Calculated properties

HSE03 predicts that rock-salt ZrN [Fm-3m] has an average volume per atom of 12 Å³/atom. In the lab, ZrN (Fm-3m) shows a volume of 11.99 Å³/atom (diffraction).
r2SCAN+U predicts that monoclinic cesium rubidium uranium chloride CsRb2UCl6 [P21/c] has an average volume per atom of 38 Å³/atom.